Computed values

| compound | symmetry | case | measured | functional | remark | result |
|---|---|---|---|---|---|---|
| magnesium metagermanate ilmenite | - | Ti_Ge defect, 1/8 substitution | undoped MgGeO3 (Pbca): optical gap = 5.68 eV (polycrystal, 295 K, diffuse reflectance) | DD-r2SCANH | - | theoretical widest band gap in the vicinity of the Fermi level 6.968 eV; theoretical E_LUMO − E_HOMO 6.968 eV |
| Cl₆Cs₂GeSr | Fm-3m | - | - | r2SCAN+rVV10 | - | m*_DOS (electrons) 1.6 m₀; N_c at room temperature 5.1e+19 cm⁻³; energy separation between the two lowest conduction bands 0.34 eV; effective mass (holes) 0.99 m₀; DOS effective mass m*_DOS (holes) 2.3 m₀; effective density of states at the valence band edge at room temperature 8.8e+19 cm⁻³ |
| C14H12BBrF4O2 | P-1 | - | - | r2SCAN+rVV10 | - | energy spacing of the two uppermost valence bands 0.00 eV |
| Mg4Ga2Al5 | P2/m | - | - | r2SCAN | - | L* value 93; CIELAB a* 1; b* value 0.00; C* 1 |
| Ga₅RhSc | P4/mmm | - | - | r2SCAN | - | phonon energy ħω below which 50% of the resistivity ρ(77 K) arises 13 meV |
| CrMo₆Nb | Cmmm | - | - | HISS | - | atomic volume 15.1 Å³/atom |
| Co₂Y | P6/mmm | - | - | r2SCAN | metallic, and in good metals electrons carry most of the heat | K/G 2.16; speed of longitudinal sound waves 5.15 km s⁻¹; transverse sound velocity 2.76 km s⁻¹; average sound velocity 3.08 km s⁻¹; Debye temperature θ_D 353 K; minimum lattice thermal conductivity κ_min 0.88 W/(m K) |
| Pt₂RhY | P4/mmm | - | - | r2SCAN | - | nearest-neighbour Pt–Pt distance 2.85 Å; distance between the nearest yttrium and rhodium atoms 2.85 Å |
| ilmenite-type zinc tin trioxide | R-3 | Oᵢ defect, in the growth regime where the defect forms most readily | - | r2SCAN with HSE06 band edges | - | formation energy with the Fermi level at midgap 3.36 eV |
| Ba₂GeS₁₀Sb₄ | P4₂/mbc | N_S defect, most favourable growth environment for this defect, position 16i, (x, y, z) = (0.02, 0.15, 0.35) | - | r2SCAN+rVV10 with HSE06 band edges | further charges may be stable | ΔE_f(q = +1) with the Fermi energy at the VBM 2.70 eV; ΔE_f(q = -1) with the Fermi energy at the VBM 3.41 eV |
| AlB2-type VB2 | P6/mmm | neutral C interstitial, 24-atom cell | - | r2SCAN | - | largest displacement of a host atom 0.194 Å |
| epsilon-TiH2 | I4/mmm | - | formation enthalpy = -144 kJ/mol, or -0.499 eV per atom (the most negative of five values that differ by 15%) | r2SCAN | - | formation enthalpy -0.54 eV/atom |
| Ba₂HfO₆Pt | Fm-3m | - | - | PBEsol | - | static dielectric constant 19.7 |
| RuSc₂Zn₂ | I4/mmm | 99Ru Mössbauer spectrum | - | r2SCAN | - | chemical isomer shift of Ru relative to ruthenium metal 0.01 mm/s; quadrupole coupling eQV_zz at the Ru site 0.72 mm/s; Ru-site V_zz 9.31 ×10²¹ V/m²; quadrupole asymmetry parameter for ruthenium 0.00 |
| CaFeLaO₆Sn | Pc | - | - | r2SCAN+U | - | ∂E_g/∂p 2.1 meV/GPa; theoretical change in band gap per unit volumetric strain -0.36 eV; theoretical rate of change of the minimum vertical gap with the natural logarithm of volume -0.35 eV; fractional change in magnetic moment per fractional change in volume 0.02; bulk modulus 171 GPa |
| RbGdMgTe3 | Cmcm | - | - | r2SCAN+rVV10 shifted to the HSE06 gap | - | refractive index n along [100] at λ = 589 nm 2.77; n (E ∥ b, λ = 589 nm) 2.53; refractive index at 589 nm for light polarized along c 2.69 |
| AgIn₆Y | Cmmm | - | - | r2SCAN | - | plasma frequency ω_p 5.51 eV; RMS Fermi velocity 7.74 ×10⁵ m/s; interconnect figure of merit ρλ 13.7 ×10⁻¹⁶ Ω m²; plasma frequency along the direction where it is lowest 4.98 eV; maximum plasma energy ħω_p 5.79 eV; ρλ product along the best axis 12.5 ×10⁻¹⁶ Ω m² |
| SrSn₂Cl₆·5H₂O | C2/c | N_O defect, 8f (0.18, 0.07, 0.32) | - | r2SCAN+rVV10 with HSE06 band edges | - | no-phonon line energy for electron trapping by the defect in charge state 0 3.55 eV; lattice relaxation energy for electron capture by the 0 charge state 1.39 eV; mean phonon energy ħω for electron capture at q = 0 44 meV; classical energy barrier to non-radiative electron capture by the defect in charge state 0 0.84 eV; peak emission energy E_em for electron capture at charge 0 (if radiative) 2.16 eV; luminescence band width at room temperature for capture of an electron by the defect with charge 0 0.70 eV |
| Ba₄Bi₃O₁₂Sr | Im-3m | - | - | r2SCAN | - | L* value 46; CIELAB a* 1; b* value -11; C* 11 |
| Ba₄Cu₃O₉Sc | Pm-3n | - | - | r2SCAN | metallic, and in good metals electrons carry most of the heat | K/G 1.96; speed of longitudinal sound waves 5.80 km s⁻¹; transverse sound velocity 3.19 km s⁻¹; average sound velocity 3.56 km s⁻¹; Debye temperature θ_D 432 K; minimum lattice thermal conductivity κ_min 1.1 W/(m K) |
| K₂O₈P₂V | P4bm | - | - | r2SCAN+U shifted to the HSE06 gap | - | E_onset (direct absorption, α = 1/μm) 5.44 eV; theoretical E_onset − E_g 1.11 eV; E_onset (direct absorption, α = 10/μm) 7.09 eV; direct absorption coefficient at 589 nm 0.00 per μm; ideal PCE at 0.5 μm absorber thickness (direct transitions only) 0.0 % |
| Au₂Hf₂In | P4₂/mnm | - | - | r2SCAN | - | occupation n_5p per In atom 2.5; centroid of the occupied In 5p PDOS (E_F = 0) -3.44 eV |
| CaFe2O4-type strontium indium oxide | - | (001) biaxial strain, ε = -0.8% | unstrained SrIn2O4 (Pnma): volume = 13.10 Å³/atom (diffraction) | r2SCAN | - | atomic volume 13.2 Å³/atom |
| IrNi₃Sc₂Si₄ | P-4m2 | - | - | r2SCAN | - | occupation n_3d per Sc atom 1.9; centroid of the occupied Sc 3d PDOS (E_F = 0) -2.41 eV; occupation n_3d per Ni atom 8.9; centroid of the occupied Ni 3d PDOS (E_F = 0) -2.78 eV; occupation n_5d per Ir atom 8.1; centroid of the occupied Ir 5d PDOS (E_F = 0) -3.90 eV |
| B₂FeMnO₆ | P-1 | - | - | r2SCAN+U | - | theoretical energy band gap 0.72 eV |
| TaNbSi3As | Cm | - | - | HSE06 | - | atomic volume 16.6 Å³/atom |
| NiCu2Sn2 | P-6m2 | - | - | PET-OMat-S (machine-learned potential) | - | bulk modulus K 105 GPa |
| Ba₂Si₃O₈ (dibarium trisilicate) | P2₁/c | Al_Si defect, 4e site (0.47, 0.68, 0.31) | - | r2SCAN with HSE06 band edges | - | no-phonon line energy for electron trapping by the defect in charge state 0 5.05 eV; lattice relaxation energy for electron capture by the 0 charge state 1.28 eV; mean phonon energy ħω for electron capture at q = 0 63 meV; lower limit of the Huang-Rhys parameter for electron capture at q = 0 20.2; classical energy barrier to non-radiative electron capture by the defect in charge state 0 2.79 eV; peak emission energy E_em for electron capture at charge 0 (if radiative) 3.77 eV |
| GeSnSr₂ | Amm2 | - | - | r2SCAN | - | avg. Bader vol. (Sr) 22.2 Å³; avg. Bader vol. (Sn) 43.3 Å³; avg. Bader vol. (Ge) 39.8 Å³ |
| HfS₂ (hafnium(IV) sulfide) | R-3m | - | HfS2 (P-3m1): bulk modulus = 31.9 GPa | r2SCAN+rVV10 | - | dν/dP of the highest-wavenumber mode 6.7 cm-1/GPa; Grüneisen constant of the highest-frequency vibration 0.56; γ_min for phonon modes with ω ≥ 50 cm-1 0.08; B 28 GPa |
| Co₂Cs₄N₇ReV | P-1 | - | - | HSE06 | - | theoretical energy band gap 1.65 eV |
| LaAgTe2 | P-421m | - | - | HSE06 | - | theoretical minimum direct band gap 1.64 eV; theoretical energy gap including spin-orbit interaction 1.63 eV; theoretical lowest direct energy gap with spin–orbit effects 1.63 eV |